Calculations on scheelite-type NaIO4 with r²SCAN (remark: without LO-TO splitting) yield a highest Γ-point phonon frequency of 849 1/cm. When it is measured, the highest zone-centre phonon is 847.3 cm⁻¹ (powder, 293 K, Raman).